Formula & Symmetry & Case & Method & Result & lab value \\
\hline
monoclinic Ge2TeS2 & Cc & - & DFT-r2SCAN & powder SHG coefficient 78.3 pm/V; largest nonlinear optical coefficient d with fundamental and second harmonic polarised in the same direction 141 pm/V; Miller's rule coefficient Δ 0.499 pm/V & - \\
tetragonal Sc4RhAg3 & P4/mmm & - & DFT-r2SCAN & lightness (L*) 66; a* (CIELAB colour) 8; b* 4; C* 9 & - \\
triclinic C7H7NS4W & P-1 & - & r2SCAN+rVV10 & effective mass of electrons 3.20 mₑ & - \\
AlN & Fm-3m & N vacancy & r2SCAN with HSE06 band edges & 300 K emission peak width (FWHM) for capture of a CBM electron by the +2 charge state 0.69 eV & - \\
Tl5P3S3 & Pmm2 & - & DFT-PBEsol & volume per atom 28 Å^3/atom & - \\
monoclinic PtInF6 & C2/m & two-dimensional structure, 2-layer stack & rVV10 & cleaving energy 0.3 J/m² & - \\
CaAgSb & F-43m & - & TASK & orientationally averaged effective hole mass (harmonic average) 0.114 mₑ & CaAgSb (Pnma): hole mass = 0.5 m_e (polycrystal, 323 K, Seebeck and Hall data) \\
cubic W2MoCr & Fm-3m & - & DFT-PBEsol & bulk modulus B 300 GPa & - \\
monoclinic PdNb2S6 & C2/m & - & r2SCAN+D3(BJ) & a-axis length 11.79 Å; b lattice parameter 3.271 Å; length of lattice vector c 9.927 Å; calculated density 4.657 g/cm^3; mean NN distance 2.397 Å; conventional unit-cell parameter β 115.5 deg & - \\
Ca3P4 & Fdd2 & - & HSE06 + SOC & thermoelectric power of the undoped crystal at 900 K -445 uV/K & - \\
orthorhombic NaAgCaF4 & Imma & - & r2SCAN shifted to the HSE06 gap & refractive index extrapolated to infinite wavelength 1.46; electronic dielectric constant 2.14; index of refraction at 589 nm 1.47; Δn(λ → ∞) 0.005; Δn at 589 nm 0.005; Abbe number V_d 61 & - \\
triclinic Y2W2O7(TeO3)2 & P-1 & - & r2SCAN shifted to the HSE06 gap & refractive index extrapolated to infinite wavelength 2.12; electronic dielectric constant 4.49; index of refraction at 589 nm 2.18; Δn(λ → ∞) 0.079; Δn at 589 nm 0.089; Abbe number V_d 28 & - \\
triclinic LaY5Sc2O12 & P1 & at p = 6 GPa & DFT-PBEsol & median of the energy distribution of optical transitions 8.665 eV & - \\
Pd2PtBi6 & P-31m & - & r2SCAN+rVV10 & Pd 4d contribution to N(E_F) in states per eV per Pd atom 0.20; Pt 5d contribution to N(E_F) in states per eV per Pt atom 0.25; Bi 6s contribution to N(E_F) in states per eV per Bi atom 0.043; Bi 6p contribution to N(E_F) in states per eV per Bi atom 0.53 & - \\
trigonal MgZnPdF6 & P-31c & for T = 300 K & DFT-r2SCAN & lattice contribution to the thermal conductivity parallel to a 7.0 W/(m K); κ_ph ∥ b 7.0 W/(m K); phonon thermal conductivity parallel to c 5.8 W/(m K) & - \\
trigonal Sr2TeI2 & P-3m1 & for T = 300 K & r2SCAN+rVV10 & median group velocity of heat-carrying phonons along the direction of highest thermal conductivity 1.1 km s⁻¹; median lifetime of the phonons responsible for heat conduction along the easiest heat-flow direction 17 ps & - \\